Sr3MgGe2O8 in C2/c
functional: DFT-r2SCAN
zz component of the Mg electric-field-gradient tensor in its principal axis system: 1.11 ×10²¹ V/m²
EFG asymmetry parameter η at the Mg site: 0.49
unsigned quadrupole coupling constant (QCC) of Mg: 5.33 MHz
highest ν_NQR(Mg): 1.53 MHz
zz component of the Ge electric-field-gradient tensor in its principal axis system: -6.52 ×10²¹ V/m²
EFG asymmetry parameter η at the Ge site: 0.70

HfPd5 intermetallic in Cmmm
functional: DFT (LDA)
remark: doubtful: it includes the strain energy of another functional's geometry
formation energy per atom: -0.64 eV per atom

Cd3BeTe4 (cadmium beryllium telluride) in P-43m
functional: AMSET without the carriers' screening of phonons (r2SCAN's bands fitted to HSE06's, with spin-orbit coupling)
AMSET-calculated hole mobility μh at 600 K: 19 cm² V⁻¹ s⁻¹
AMSET power factor S²σ at optimal hole doping at 600 K: 12.4 μW/(cm K²)
p-type Seebeck coefficient S (10¹⁹ cm⁻³, 600 K, AMSET): 404 μV K⁻¹
dimensionless figure of merit at 600 K, optimized over hole concentration, for an assumed phonon thermal conductivity: 0.53
μh (AMSET, 600 K, second-best axis): 19 cm² V⁻¹ s⁻¹
intrinsic hole–polar-phonon scattering rate at 600 K: 119.5 per ps

C8H8Br2N2O3 in Cc
functional: r2SCAN+rVV10
mean atomic volume: 10.8 Å³/atom
measured: volume 11.42 Å³/atom (173 K, diffraction)

Sr2Rh4Sn3 intermetallic in Cmce
functional: DFT-r2SCAN
average partial charge on strontium by Bader partitioning: 1.33 e
average partial charge on rhodium by Bader partitioning: -0.85 e
average partial charge on tin by Bader partitioning: 0.25 e

Fe3F8·2H2O in P-1
functional: r2SCAN+U
spin splitting between the valence band edges: 1.56 eV
absolute difference between majority- and minority-spin CBM energies: 0.01 eV

TmFe3Si2 (thulium iron silicide) in P6/mmm, (21-32)-oriented surface
functional: DFT-r2SCAN
E_vac − EF: 4.08 eV

VNICl3 in P-1
functional: r2SCAN+U+rVV10 shifted to the HSE06 gap
index of refraction at 589 nm along a principal axis tilted 17° from a: 2.13
refractive index at 43° from [001] at a wavelength of 589 nm: 2.22
index of refraction at 11° to the b-axis for a wavelength of 589 nm: 2.98

RbLiS (rubidium lithium sulfide) in P4/nmm
functional: DFT-r2SCAN
wavenumber of the most intense infrared band: 279 1/cm
absolute infrared intensity of the most intense band: 528 km/mol
total infrared absorption intensity: 811 km/mol
highest longitudinal-optic (LO) polar mode frequency: 424 1/cm

SrRuIrGe2 (strontium ruthenium iridium germanide) in I-4m2
functional: DFT-r2SCAN
average partial charge on strontium by Bader partitioning: 1.41 e
average partial charge on ruthenium by Bader partitioning: -0.42 e
average partial charge on iridium by Bader partitioning: -0.97 e
average partial charge on germanium by Bader partitioning: -0.01 e

Ti0.925Ce0.075O2 in Pbca, random alloy
functional: DFT-HSE06
theoretical band gap: 3.90 eV

Ti3MnIr2 intermetallic in P4/mmm
functional: DFT-r2SCAN
3d orbital population per Ti atom (occupied states): 2.9
centre of gravity of the occupied Ti 3d states with respect to the Fermi energy: -2.99 eV
3d orbital population per Mn atom (occupied states): 6.0
centre of gravity of the occupied Mn 3d states with respect to the Fermi energy: -1.93 eV
5d orbital population per Ir atom (occupied states): 8.0
centre of gravity of the occupied Ir 5d states with respect to the Fermi energy: -4.20 eV

BiInSe3 (bismuth indium selenide) in R3m, n-type conduction
functional: r2SCAN+SOC
remark: The undoped crystal's own electrons and holes change the coefficient by 10 μV/K or more up to 10¹⁸ per cm³ at 600 K and up to 10¹⁹ at 900 K, and the second set's often at heavier doping and lower temperature too. Those values hang on the gap, and on giving electrons and holes the same relaxation time. r2SCAN usually makes a gap too narrow. HSE06 gives these bands a gap of 0.64 eV
thermoelectric power at 900 K and a carrier density of 1e+18 cm⁻³: -151 μV K⁻¹
thermoelectric power at 900 K and a carrier density of 1e+19 cm⁻³: -333 μV K⁻¹
thermoelectric power at 900 K and a carrier density of 1e+20 cm⁻³: -206 μV K⁻¹
thermoelectric power at 900 K and a carrier density of 1e+21 cm⁻³: -106 μV K⁻¹

CdZn2In2O6 (cadmium zinc indium oxide) in R3m
functional: DFT-r2SCAN
lowest zone-center optical phonon frequency (negative if imaginary): 42.24 1/cm

PtTe2Br in C2/m
functional: r2SCAN+rVV10
ħω_p (intraband, unscreened): 4.02 eV
lowest unscreened intraband plasma energy over electric-field directions: 3.51 eV
lowest plasmon energy: 19.26 eV
solar absorptance of an opaque sample: 49 %
visible light transmittance of a 10 nm film: 20 %
width of the hyperbolic region: 0.00 eV

Tb6TcO12 (terbium technetium oxide) in R-3
functional: DFT-r2SCAN
total magnetic moment μ_tot excluding 4f electrons: 1 μB per formula unit
magnetisation excluding the 4f contribution: 0.045 T